{"compound": "ScVCl6", "space_group": "C2/c, monoclinic", "method": "r2SCAN+U+rVV10", "exfoliation energy [meV/Å²]": 11.4, "exfoliation energy [meV/atom]": 48, "exfoliation energy from a better stacking [meV/Å²]": 11.8, "layer ionisation energy [eV]": 7.42}
{"compound": "AlB3N3As", "space_group": "Pm, monoclinic", "method": "rev-vdW-DF2", "density of states within about 0.2 eV of the Fermi level [states/eV per atom]": 0.152}
{"compound": "Sr2Au2Bi", "space_group": "Cmmm, orthorhombic", "method": "r2SCAN+rVV10", "shear modulus [GPa]": 23.1, "Young's modulus [GPa]": 60.1, "Poisson ratio": 0.30, "density [g/cm³]": 9.27, "hydrostatic bulk modulus [GPa]": 48.3, "universal anisotropy index": 0.30}
{"compound": "delafossite LuAgO2", "space_group": "R-3m", "system": "(01-15) surface", "method": "r2SCAN meta-GGA", "surface energy [J/m²]": 1.08}
{"compound": "MnPd6Cu2", "space_group": "C2/m", "method": "r2SCAN meta-GGA", "field gradient Vzz (Mn) [×10²¹ V/m²]": -0.35, "field gradient's asymmetry (Mn)": 0.43, "quadrupole coupling size (Mn) [MHz]": 2.80, "highest NQR line (Mn) [MHz]": 0.813, "field gradient Vzz (Cu) [×10²¹ V/m²]": 0.39, "field gradient's asymmetry (Cu)": 0.72}
{"compound": "Ag2Zn5Ga5", "space_group": "C2/m", "method": "r2SCAN meta-GGA", "field gradient Vzz (Ag) [×10²¹ V/m²]": 1.66, "field gradient's asymmetry (Ag)": 0.73}
{"compound": "Tl3NpSe3", "space_group": "P2_1/m, monoclinic", "method": "r2SCAN+rVV10", "energy above hull [meV/atom]": 15, "cohesive energy [eV/atom]": 3.82, "density [g/cm³]": 7.92}
{"compound": "coesite (SiO2)", "space_group": "C2/c", "system": "interstitial Si, in the growth that favours it most", "method": "r2SCAN with HSE06 band edges", "formation energy with Fermi level in mid gap [eV]": 5.90}
{"compound": "MgIn2S4 (magnesium indium sulfide)", "space_group": "Imma, orthorhombic", "method": "HSEsol", "theoretical least direct gap [eV]": 2.04}
{"compound": "beta-Ga2Se3", "space_group": "Cc", "system": "+1.6% biaxial strain in the (001) plane", "method": "DFT (PBEsol)", "lowest optical phonon at the zone centre (negative if imaginary) [cm⁻¹]": 50.76}
{"compound": "CsCdP", "space_group": "P-6m2, hexagonal", "method": "r2SCAN meta-GGA", "hole mass (harmonic mean over directions) [m_e]": 0.213}
{"compound": "Sb(0001) coating on lithiophosphate-type Li3PO4(010)", "method": "r2SCAN+rVV10", "remark": "this method failed a lab check: a work of adhesion's change between two substrates", "work of separation [J/m²]": 0.24, "work of adhesion (at most twice the metal's surface energy) [J/m²]": 0.24, "contact angle [degrees]": 102}
{"compound": "C24H32CuN4O6", "space_group": "P-1, triclinic", "method": "r2SCAN+rVV10", "hole mass (at 10° from [1−10]) [m_e]": 14, "hole mass (at 13° from c) [m_e]": 16}
{"compound": "Ag2BeSnS4", "space_group": "I-42m, tetragonal", "system": "at a temperature of 300 K", "method": "r2SCAN meta-GGA", "frequency below which heat is carried (50%) [cm-1]": 44, "frequency below which heat is carried (90%) [cm-1]": 204}
{"compound": "HfTi4Os", "space_group": "C2/m, monoclinic", "method": "r2SCAN meta-GGA", "mean Bader charge (Hf) [e]": 0.61, "mean Bader charge (Ti) [e]": 0.62, "mean Bader charge (Os) [e]": -3.09}
{"compound": "K3PrTm2Te6", "space_group": "C2/m, monoclinic", "method": "r2SCAN+rVV10", "mean Bader charge (K) [e]": 0.79, "mean Bader charge (Pr) [e]": 1.79, "mean Bader charge (Tm) [e]": 1.82, "mean Bader charge (Te) [e]": -1.30}
{"compound": "Hf2CoCu", "space_group": "P4/mmm, tetragonal", "method": "r2SCAN meta-GGA", "sizes of spin moments (with spin-orbit coupling, Hf) [μB]": 0.21, "sizes of spin moments (with spin-orbit coupling, Co) [μB]": 1.49, "net spin moment (with spin-orbit coupling) [μB per formula unit]": 0.49}
{"compound": "CaZrBi2", "space_group": "R-3m, rhombohedral", "system": "+2.4% [1-100] uniaxial strain", "method": "r2SCAN meta-GGA", "volume [Å³ per atom]": 30.3}
{"compound": "HfPd9Al2", "space_group": "P4/mmm, tetragonal", "method": "r2SCAN meta-GGA", "quadrupole coupling size (Al) [MHz]": 0.145, "highest NQR line (Al) [MHz]": 0.044}
{"compound": "Zr5Nb", "space_group": "P-62m, hexagonal", "method": "r2SCAN meta-GGA", "states at the Fermi level [per eV per atom]": 1.30}
{"compound": "ScVO4 (scandium vanadate)", "space_group": "P2_1/c, monoclinic", "measured": "ScVO4 (I41/amd): optical gap 3.49 eV (77 K, lowest band of the luminescence excitation spectrum)", "method": "HSE06 hybrid DFT", "theoretical band gap [eV]": 2.20}
{"compound": "Fm-3m LiCl(100) on P-43m Cu3NbSe4(100)", "method": "r2SCAN+rVV10", "shortest distance across [Å]": 2.21}
{"compound": "Ti4TaCo", "space_group": "Cmmm, orthorhombic", "method": "r2SCAN meta-GGA", "wavelength (dip in reflectance) [nm]": 400, "reflectance (dip in reflectance) [%]": 51}
{"compound": "CdIn2SnAs4", "space_group": "I-4", "system": "(102) surface", "method": "r2SCAN+rVV10", "surface energy [J/m²]": 0.69}